Crystal & Space group & Case & measured & Functional & Remark & Result \\
\hline
CaNiZn & Pnma, #62 & - & - & r2SCAN & - & nickel 3d occupation number per atom 9.2; centre of gravity of the occupied Ni 3d states with respect to the Fermi energy -1.45 eV; zinc 3d occupation number per atom 10; centre of gravity of the occupied Zn 3d states with respect to the Fermi energy -7.27 eV \\
Cu2CrS4 & I-42m & - & - & r2SCAN and r2SCAN+rVV10 & signs depend on the cell's orientation & r$_{41}$^el -6.05 pm/V; r$_{63}$^el -4.18 pm/V \\
NiCuZnAl & F$\bar{4}$3m, #216 & - & - & mBEEF & - & mean density of states in a window of roughly ±0.2 eV centred on E$_{F}$ 0.314 states/eV per atom; avg. Fermi velocity v$_{F}$ 9.695 10⁵ m/s \\
Nb4P2BN & P-3m1 & 1 + 1 superlattice & - & PBEsol & - & E$_{form}$ -0.99 eV atom⁻¹ \\
K2Te & Fm-3m & - & volume = 45.15 Å³/atom (diffraction) & HSE06 & - & atomic volume 45.8 Å³/atom \\
luzonite-type In$_{3}$GaAs$_{4}$ & P$\bar{4}$3m, #215 & point defect V$_{As}$ & - & DD-RSH-CAM & - & E(+/0) - E$_{VBM}$ 0.66 eV; E$_{CBM}$ - E(+/0) 0.00 eV \\
MoRh2Pt2 & C2/m & - & - & r2SCAN & - & perceptual lightness L* 89; redness (a*) -1; b* value 2; chroma (C*$_{ab}$) 2 \\
C$_{6}$H$_{4}$CuNO$_{2}$ & Fdd2, #43 & - & - & r2SCAN+rVV10 shifted to the HSE06 gap & - & calculated absorption threshold measured from the band-gap energy 0.01 eV; α$_{dir}$(589 nm) 0.00 per μm; ideal solar cell efficiency for a 0.5 μm thick absorber with direct absorption only 13.6 % \\